DFT (r2SCAN) predicts that Li7Ca2CuN4 (Imm2) has a volume of 12.7 Å³/atom. DFT (r2SCAN) gives HoMoB₄ (Pbam, orthorhombic) (at 300 K) a median free path (heat carriers) of 300 nm, a median speed (heat carriers) of 4.4 km/s and a median lifetime (heat carriers) of 60 ps. DFT (PBEsol) gives YGe₂NbO₈ (I-4, tetragonal) a volume of 10.5 Å³/atom. r2SCAN+U predicts that double perovskite Sr₂CrSbO₆ (I4/m, tetragonal) has a largest spin moment within a sphere of 2.43 μB. Measurements on Sr2CrSbO6 (P-1) find an ordered moment of 2.368 μB (for Cr, 2 K, neutron powder diffraction). DFT (r2SCAN) gives Pr₂Te₄O₁₁ (C2/c, monoclinic) a highest phonon frequency of 819 cm-1, a highest longitudinal phonon frequency at gamma of 819 cm-1, a mean phonon frequency of 320 cm-1, a Debye temperature of the mean phonon frequency of 614 K, a widest phonon gap of 123 cm-1 and a zero point energy of 59.5 meV/atom. hybrid DFT (HSE06) predicts that Sr2Mg2O(BO3)2 (R-3m) has a calculated band gap of 3.79 eV. DFT (r2SCAN) predicts that the (100) surface of Y2Ru2O7 (Fd-3m) (ending in half a plane of Y2Ru2 over O) has a surface energy of 2.15 J/m2. DFT (PBEsol) gives Mg₄RhNi (P4/mmm, tetragonal) (remark: doubtful) a density of states within about 0.2 eV of the Fermi level of 0.389 states/eV per atom. DFT (r2SCAN) gives Sr5Ca4Mg (P4/mmm) a field gradient Vzz (Mg) of 0.07 ×10²¹ V/m², a field gradient's asymmetry (Mg) of 0.00, a quadrupole coupling size (Mg) of 0.329 MHz and a highest NQR line (Mg) of 0.099 MHz. r2SCAN+U gives Ca₂CdNpO₆ (R3, rhombohedral) a mean Bader charge (Ca) of 1.60 e, a mean Bader charge (Cd) of 1.34 e, a mean Bader charge (Np) of 2.77 e and a mean Bader charge (O) of -1.22 e. r2SCAN+rVV10 predicts that C₁₄H₂₆AuF₆N₁₀Ni₂O₄P (P-1, triclinic) has an elastic constant (C44) of 9.2 GPa, an elastic constant (C55) of 10.5 GPa, an elastic constant (C66) of 7.7 GPa, an elastic constant (C14) of 0.7 GPa, an elastic constant (C15) of 1.6 GPa and an elastic constant (C16) of 3.0 GPa. r2SCAN+rVV10 gives C₇H₇AgO₃S (P2₁/c, monoclinic) a calculated layer band gap of 3.39 eV. r2SCAN+U predicts that BaMgNiF₇ (P2₁/c, monoclinic) has a magnetisation of 0.093 T. hybrid DFT (HSE06) predicts that wolframite-type NiMoO4 (P2/c) (-2% biaxial strain in the (001) plane) (remark: not the ground state) has a volume of 10.3 Å³/atom. hybrid DFT (HSE06) predicts that ordered Hg₀.₅Zn₀.₅Se₀.₅S₀.₅ (R3m, rhombohedral) has a calculated least direct gap of 1.23 eV and a calculated band gap with spin-orbit coupling of 1.18 eV. DFT (r2SCAN) predicts that V₅CrRu₂ (I4/mmm, tetragonal) has a mean Bader charge (V) of 0.59 e, a mean Bader charge (Cr) of -0.44 e and a mean Bader charge (Ru) of -1.26 e. r2SCAN+U gives Ba₅Cr₃O₁₃ (P2₁, monoclinic) a shear modulus of 24.3 GPa, a Young's modulus of 63.8 GPa, a Poisson ratio of 0.31, a density of 4.71 g/cm³, a hydrostatic bulk modulus of 56.2 GPa and a universal anisotropy index of 0.05. PET-MAD-S 1.6 (machine-learned potential) gives RaIrPdSe₆ (P-6m2, hexagonal) (remark: doubtful: it relaxed to a cell whose proportions differ from the given one's by over 8%; without LO-TO splitting) a top optical phonon of 232 cm-1. r2SCAN + SOC predicts that Cr₂FeRhN (Pmm2, orthorhombic) has an orbital moments (spins along c, Rh) of 0.014 μB. DFT (r2SCAN) gives Ta₃Nb₆W (P2₁/m, monoclinic) a states at Fermi level with spin-orbit coupling of 1.18 per eV per atom and a cohesive energy with spin-orbit coupling of 6.83 eV/atom. r2SCAN+rVV10 with HSE06 band edges predicts that Nd on Sn's site in α-SnO (P4/nmm) (in the growth that favours it most) (remark: further charges may be stable) has a formation energy with Fermi level in mid gap of 1.84 eV. DFT (PBEsol) predicts that BaMg5P4 (P-3m1) (+2.25% uniaxial strain along [1-100], other dimensions held) (remark: without LO-TO splitting) has a top optical phonon of 339 cm-1. DFT (r2SCAN) gives Ca₂AuGe₂ (C2/m, monoclinic) a mean Bader basin volume (Ca) of 14.4 Å³, a mean Bader basin volume (Au) of 28.3 Å³ and a mean Bader basin volume (Ge) of 28.1 Å³. r2SCAN+rVV10 predicts that C₁₁H₁₃CuN₅O₄ (P-1, triclinic) has a volume of 9.1 Å³/atom.